We ran r2SCAN+rVV10 on rhombohedral antimony telluride (No. 166) and found that its net magnetization is 0.00 μB/atom. When Pb₅O₆ (No. 161) is calculated with r²SCAN, the net magnetization is 0.00 μB/atom. When Li₄MgPd₆Ag₄Si₁₆ (No. 216) is calculated with r²SCAN, the net magnetization is 0.00 μB/atom. We ran r2SCAN+D4 on CuNb4Te2Se6 (C2/m) and found that its net magnetization is 0.00 μB/atom. When CoSbAsO₆ (No. 163) is calculated with r2SCAN+U, the net magnetization is 0.00 μB/atom. When Y₇Ge (No. 14) is calculated with r²SCAN (remark: the magnetic order is undecided), the net magnetization is 0.49 μB/atom. We ran r2SCAN+rVV10 on Cs₃CrSe₄ (No. 39) and found that its net magnetization is 0.12 μB/atom. In experiments on unstrained CrSiTe3 (layered van der Waals honeycomb, R-3), the saturation moment per atom is 0.6 μB (single crystal, 2 K, isothermal magnetization). When CrSiTe3 (R-3) (+2.4% uniaxial strain along [1-100], other dimensions held) is calculated with r2SCAN+rVV10, the net magnetization is 0.60 μB/atom. We ran r2SCAN+U on CePaMoO₆ (No. 163) and found that its net magnetization is 0.33 μB/atom. When TmTa₄B₁₀ (No. 65) is calculated with r²SCAN (remark: 4f moments left out), the net magnetization is 0.00 μB/atom. When K₃ZnF₆ (No. 14) is calculated with r²SCAN, the net magnetization is 0.10 μB/atom. When Sc₃Te₄ (No. 160) is calculated with r2SCAN+rVV10, the net magnetization is 0.00 μB/atom. When HfW₁₅C₁₆ (No. 42) is calculated with r²SCAN, the net magnetization is 0.00 μB/atom. We ran r²SCAN on Fe₃CoPt₄ (No. 123) and found that its net magnetization is 1.60 μB/atom. We ran LDA on Ti₄MnAu₃ (No. 123) and found that its net magnetization is 0.00 μB/atom. We ran r²SCAN on Mn₂Co₅Pt (No. 99) (remark: doubtful: it relaxed to a cell whose proportions differ from the given one's by over 8%) and found that its net magnetization is 2.14 μB/atom.